Simulation summary

formula, space group, case, functional, remark, V/N [Å^3/atom], measured
chalcopyrite ZnSiAs₂, -, -, HSE06+D3, -, 20.8, -
tetragonal GaPdMg₆, I4/mmm, -, r²SCAN, -, 19.6, -
monoclinic C₁₂H₁₁NO₃S₂, P2₁, -, r2SCAN+rVV10, -, 10.9, -
hexagonal Be₁₉SiO₂N₁₀, P6₃/mmc, -, SCAN, -, 7.2, -
monoclinic Ru₂Ta₆Ti, C2/m, -, r²SCAN, -, 16.7, -
rhombohedral NbMnO₃, R3̄c, alternating spin-up and spin-down (0001) planes, r²SCAN, -, 11.6, -
C16H4AgCl4N8, I41/a, -, r2SCAN+rVV10, -, 13.6, -
chlorothionite K₂CuSO₄Cl₂, -, -, r²SCAN, -, 19.2, volume 19.14 Å³/atom (diffraction)
SrAu2SnSe4, I222, at 8 GPa, GGA-PBEsol, doubtful: it relaxed to a cell whose proportions differ from the given one's by over 8%, 22.5, -
monoclinic Cd₄MgSe₃S₂, C2, -, PBEsol+D3(BJ), -, 26.0, -
triclinic Ba₄Si₂Te₅Se₃, P1, -, r2SCAN+rVV10, -, 34.2, -
trigonal IrSnTeSe₆, P312, -, r2SCAN+rVV10, -, 24.5, -
monoclinic Al₃YS₆, Cc, without spin polarization, r2SCAN+rVV10, -, 22.5, -
monoclinic C₉H₅AsS₂, P2₁/c, -, r2SCAN+rVV10, -, 12.5, -
monoclinic ordered In₀.₂₅Al₀.₇₅, C2/m, -, HSE, -, 19.0, -
orthorhombic Ru₃Pt₂ZnO₁₂, Cmm2, -, r²SCAN, -, 10.6, -